Simulation summary

compound, space group, system, expt., functional, remark, result
trigonal Ga₂NAs, "P3m1, trigonal", "(0001) in-plane biaxial strain of +1%, no out-of-plane cell relaxation", -, PET-MAD-S 1.6 (machine-learned potential), -, strain energy 2.285 meV per atom; mean biaxial stress (tension positive) 2.139 GPa
rhombohedral MgInGaO₄, "R3m, rhombohedral", -, -, r²SCAN + SOC, -, magnitude of the valence-band spin splitting 5 meV; spin-orbit-induced spin splitting in the conduction band 0.00 meV
monoclinic La₄GeSbSe₂, "P2/m, monoclinic", -, -, r²SCAN+rVV10, -, real part of the dielectric function at 633 nm 6.2; imaginary permittivity ε″ at 633 nm 6.7
1T-platinum disulphide, "P3̄m1, trigonal", -, "density 7.85 g/cm³ (hexagonal, 298 K)", rev-vdW-DF2, -, calculated density 7.86 g/cm³; energy relative to the most stable decomposition products -103 meV per atom
tetragonal CaAg₄Zn₂, "I4/mmm, tetragonal", -, -, r2SCAN, -, main component Vzz of the EFG tensor at Zn 0.16 ×10²¹ V/m²; Zn-site field-gradient asymmetry parameter 0.00; Zn NQCC (absolute value) 0.484 MHz; highest pure quadrupole resonance frequency of zinc 0.145 MHz
TaCu, P4/nmm, -, -, LDA, -, lowest zone-center optical phonon frequency (negative if imaginary) 107.8 cm-1
cubic NbN(100)/orthorhombic Si₂CN₄(100), -, -, -, r²SCAN+rVV10, -, minimum interfacial distance 1.78 Å; interface dipole Δ -2.00 eV
non-crystalline Pb₀.₄Bi₀.₃₅Ga₀.₂₅O₁.₃, -, -, -, r²SCAN+rVV10, a learned potential made the glass; this method failed its lab check; its conductivities tend to be low, vibrational thermal conductivity at 600 K in the Allen–Feldman model 0.434 W/mK
tetragonal GdAlO₂, "P4/mmm, tetragonal", -, -, r2SCAN, the magnetic order is undecided, magnetic moment 1.04 μB/atom
rhombohedral Sc₆AsO₁₂, "R3̄, rhombohedral", -, -, r2SCAN, -, resistivity–mean free path product along the worst axis 105 ×10⁻¹⁶ Ω m²; transport spin polarisation -100 %
rock salt columbium carbide, -, under biaxial strain of +2% in the (110) plane, unstrained NbC (Fm-3m): volume 11.16 Å³/atom (diffraction), PET-OMAD-S (machine-learned potential), -, average volume per atom 11.3 Å3/atom
monoclinic tantalum(IV) oxide (TaO₂), "P2₁/c, monoclinic", "(010) facet, 7.2 Å thick film", -, optB88-vdW, doubtful: it includes the strain energy of another functional's geometry, surface energy 1.53 J m-2
NdGa3(BO3)4, R32, "O vacancy, site 18f at 0.03 0.22 0.19, in the growth that favours it most", -, r²SCAN with HSE06 band edges, -, formation energy (EF = Eg/2) 1.88 eV
a-Hf₀.₆Nb₀.₄O₁.₆N₀.₄/GaN interface, -, -, -, dielectric-dependent PBE0, a learned potential made the glass, computed electronic band gap of the insulating layer 3.888 eV
MgIr4Ge6, I-42m, -, -, r2SCAN, -, bare plasma frequency ωpl 3.13 eV; root-mean-square Fermi velocity 7.26 ×10⁵ m/s; figure of merit ρ0λ 37.2 ×10⁻¹⁶ Ω m²; minimum plasma energy ħω_p 1.62 eV; largest principal value of ωp 3.66 eV; ρλ product along the best axis 27.1 ×10⁻¹⁶ Ω m²
cubic FePd₃B, "Pm3̄m, cubic", -, -, r2SCAN, -, calculated density 9.18 g/cm³; energy relative to the most stable decomposition products 268 meV per atom; cohesive energy 4.60 eV atom⁻¹; density of states at the Fermi energy 0.81 per eV per atom